Computed values

With GGA-PBEsol, we obtain for rhombohedral In3Pd5MgSi in R3m, no. 160 a total magnetic moment per atom of 0.00 μB/atom.
With r²SCAN, we obtain for hexagonal Au3Pd2Ca in P6/mmm, no. 191 a V/N of 19.6 Å³/atom.
With r²SCAN+D4, we obtain for orthorhombic CuLuS2 in Pnma, no. 62 an electron DOS mass of 1.60 mₑ, a minimum CB to CB+1 separation ΔE_min around the CBM of 0.00 eV, a lightest principal electron mass of 0.29 mₑ, a heaviest principal electron mass of 2.19 mₑ, an energy separation to the next conduction band at the CBM of 0.25 eV and a hole density-of-states effective mass of 1.05 mₑ.
Calculations on L12 PtNi3 in Pm-3m, no. 221 (double counting: fixed, kelvin: 600) with PBEsol+DMFT at 600 K with a fixed double counting yield a proportion of states on the magnetic ions at the poorer edge of the DMFT band gap, defined as 0 if the gap is absent or set by a broad band of 0.0 %.
When PtGe (Pnma) is measured, the Debye temperature is 274 K (orthorhombic MnP-type, ceramic, calorimetric, low-temperature specific heat fit below 6 K). Calculations on MnP-type PtGe in Pnma with GGA-PBEsol yield a Debye temperature (elastic) of 281.5 K.
With HSE, we obtain for tetragonal AuLi3S2 in P42/mcm, no. 132 a calculated bandgap of 2.66 eV.
Calculations on orthorhombic RhC4N3 in Fmmm, no. 69 with r²SCAN+rVV10 yield an energy of exfoliation of 17.8 meV/Å^2.
With r²SCAN, we obtain for Nb2VCN2 in P-6m2 a basal-plane ρ_e-ph at 300 K of 13.52 uOhm cm, a c-axis ρ_e-ph at 300 K of 94.19 uOhm cm, an electron-phonon coupling parameter of 0.258 and an electronic mean free path at T = 300 K of 8.314 nm.
Calculations on hexagonal palladium monotelluride (uniaxial ε_[0001] = -3.6%, ε_⊥ = 0) with r²SCAN yield a density of electronic states g(E) within roughly 0.2 eV on either side of the Fermi level of 0.470 states/eV per atom, an average v_F of 6.273 10⁵ m/s, a ħω_p (directional average) of 6.083 eV, a free-carrier plasma energy in the ab plane of 5.543 eV, a ħω_p,c of 7.040 eV and an orientationally averaged ρλ figure of merit of 9.245 10⁻¹⁶ Ω m².
Experiment gives Os4CeP12 (Im-3) a bulk modulus of 150 GPa (filled skutterudite, LaFe4P12 type, x-ray diffraction). Calculations on cubic Os4CeP12 in Im-3, no. 204 with PBEsol, Reuss's bound at 300 K yield a PBEsol-calculated K_Reuss at 300 K of 185.9 GPa.
Calculations on hexagonal BiBaLi in P63/mmc, no. 194 with GGA-PBE yield a ρ of 5.79 g/cm³, an energy relative to the most stable decomposition products of -87 meV per atom and an energy of cohesion of 2.87 eV per atom.
With revPBE, we obtain for Pb2SSe in P3m1 a lowest ω_opt(Γ) (< 0 if imaginary) of 29.79 cm^-1.
Calculations on the tetragonal Rh2CsAsP(001) surface in I4mm, no. 107 (alternative termination) with GGA-PBE yield a surface formation energy of 0.42 J/m2.
Calculations on SrGeN2 in C2/c with r²SCAN yield a V/N of 16.2 Å³/atom.
With r²SCAN, we obtain for hexagonal GaZnSc in P63mc, no. 186 a formation enthalpy of -0.62 eV per atom.
Calculations on rhombohedral AlIn2YO6 in R3, no. 146 (keeping the ScIn2AlO6 lattice) with GGA-PBEsol yield a lowest ω_opt(Γ) (< 0 if imaginary) of 142.1 cm^-1.
Calculations on hexagonal CoNpB4 in P6/mmm, no. 191 with r²SCAN yield a max. atomic moment of 2.61 μ_B, a J_s of 0.00 T, an absolute DOS spin polarization at E_F of 0.0 % and an energetic preference for ferromagnetism over the lowest-lying alternative ordering of -9 meV per magnetic atom.
Calculations on tetragonal Cr2BaP2 in I4/mmm, no. 139 with GGA-PBE yield a ρ of 5.19 g/cm³, an energy relative to the most stable decomposition products of -16 meV per atom, an energy of cohesion of 4.11 eV per atom and a total DOS at the Fermi energy of 0.67 per eV per atom.
With HSE, we obtain for trigonal AlBNP in P3m1, no. 156 a calculated bandgap of 2.03 eV.
With GGA-PBEsol, we obtain for α-lithium aluminate (+1.6% (11-20) biaxial strain) a Voigt–Reuss–Hill shear modulus of 95.81 GPa, a modulus of elasticity (Hill average) of 231.5 GPa, a strain energy of 4.260 meV per atom, a ⟨σ_∥⟩ (tension positive) of 5.249 GPa and a Poisson's ratio (Hill) of 0.208.
Experimentally, LuTaO4 (phase not stated) has a density of 9.75 g/cm³. With r²SCAN, we obtain for M'-LuTaO4 in P2/c a ρ of 9.77 g/cm³, an energy relative to the most stable decomposition products of -64 meV per atom and an energy of cohesion of 7.47 eV per atom.
Calculations on the monoclinic Hf2CN(010) surface in C2/m, no. 12 (6.5 Å thick film) with GGA-PBE yield an avg. NN distance r_NN of 2.146 Å, a geometric slab thickness excluding atomic radii of 4.853 Å and a minimum interatomic distance of 2.114 Å.
Calculations on tetragonal Zn2SSe in P-4m2, no. 115 (+4.5% (001) biaxial strain, out-of-plane dimension fixed) with GGA-PBEsol (remark: doubtful) yield a mean electronic dielectric constant ε_∞ of 6.992 and a zero-frequency electronic refractive index (directional average) of 2.644.
Calculations on tetragonal silver tungsten sulfide in I-42m, no. 121 with r²SCAN yield a total magnetic moment per atom of 0.00 μB/atom.
Calculations on orthorhombic GaMn6HoGe5 in Cmm2, no. 35 with r²SCAN (remark: 4f moments left out) yield a max. atomic moment of 3.21 μ_B, a J_s of 0.00 T, an absolute DOS spin polarization at E_F of 0.0 % and an energetic preference for ferromagnetism over the lowest-lying alternative ordering of -32 meV per magnetic atom.
Calculations on tetragonal PbCs2GeBr6 in P4/mmm, no. 123 with HSE03 yield a calculated smallest valence-to-conduction band gap at the same k-point of 1.547 eV.
Calculations on orthorhombic aluminum oxychloride in Pmmn, no. 59 with r²SCAN+D4 yield an energy of exfoliation of 12.1 meV/Å^2.
With GGA-PBE, we obtain for trigonal LaK2O2 in P-3m1, no. 164 a formation enthalpy of -2.04 eV per atom.
Calculations on RbNa2As in Fm-3m with HSE yield a calculated bandgap of 1.15 eV.
In experiments on unstrained Pd (Fm-3m), the plasma energy is 6.5 eV (crystalline, Drude range up to 0.16 eV, damping 0.16 eV, optical). Calculations on Pd in Fm-3m (+3.38% shear strain between [110] and [001]) with GGA-PBE yield a density of electronic states g(E) within roughly 0.2 eV on either side of the Fermi level of 2.068 states/eV per atom, an average v_F of 2.982 10⁵ m/s, a ħω_p (directional average) of 7.500 eV and an orientationally averaged ρλ figure of merit of 4.114 10⁻¹⁶ Ω m².
Calculations on monoclinic Re2W2Cu3O12 in C2/m, no. 12 with r²SCAN yield a total magnetic moment per atom of 0.00 μB/atom.
Calculations on trigonal BaGaO4B in P3, no. 143 with r²SCAN yield a total magnetic moment per atom of 0.00 μB/atom.